Computed values

Compound  Symmetry  System  Theory  Remark  Result  experimental value
CaYO(BO3)  Pnma  at 300 K  DFT-r2SCAN  -  lattice thermal conductivity 5.2 W/(m K); isotopically pure lattice thermal conductivity 5.3 W/(m K); lattice thermal conductivity in 100 nm grains 3.8 W/(m K); lattice thermal diffusivity 2.3 mm²/s; isochoric heat capacity 2.26 MJ/(m³ K); heat capacity weighted anharmonic linewidth percent of frequency 1.6  -
NbMn2  P63/mmc  -  DFT-r2SCAN  -  energy of formation -0.06 eV per atom  formation enthalpy = -45.2 kJ/mol (at 298 K, by drop calorimetry)
trigonal SnMoScN  P3̄m1  -  DFT-HSE06  -  volume 15.6 Å³ per atom  -
trigonal Hf₇C₅Cl₄  P3̄m1  wavelength: 555, thickness: 200  DFT-PBEsol  -  redness a* -15; yellowness b* -10; chroma C* 18; share of sunlight that a flat surface absorbs 56 %; transmittance of daylight through a film 200 nm thick 3 %; width of the hyperbolic range of photon energy 0.00 eV  -
tetragonal IrCs₂Br₄Cl₂  I4/mmm  -  r²SCAN+rVV10  -  mean phonon frequency (Cs) 57 cm-1; mean phonon frequency (Ir) 136 cm-1; mean phonon frequency (Br) 114 cm-1; mean phonon frequency (Cl) 177 cm-1  -
orthorhombic Nb₃Zr₃N₄O₆  Amm2  -  DFT-r2SCAN  doubtful: the average over energy may be far from the value at the Fermi level itself, and can even change the other way  density of states within about 0.4 eV of the Fermi level 0.350 states/eV per atom  -
CoSn₂(101)/Cu₂HgSiSe₄(010) junction  -  -  r²SCAN+rVV10  -  shortest distance across 2.37 Å; interface dipole -0.07 eV  -
(120) orthorhombic V₃Si₂O₈ surface  Cmce  -  DFT-r2SCAN  may be polar  surface energy 1.58 J/m²  -
tetragonal Ti₅S₄  I4/m  -  DFT-r2SCAN  -  phonon energy below which half of the resistivity at 77 K lies 20 meV  -
monoclinic V₂ZrLi₃S₆  C2/m  -  DFT-r2SCAN  -  electron mass (along b) 14 m_e; electron mass (at 8° from a) 26 m_e  -
tetragonal AgGdMg₂  I4/mmm  under 1.5 GPa  PBEsol+U  -  net moment 0.00 μB per atom  -
monoclinic ordered Mg₀.₂₅Zn₀.₇₅O  Cm  -  DFT-r2SCAN  -  nearest neighbours (Mg–O) 1.96 Å; nearest neighbours (Zn–O) 1.96 Å  -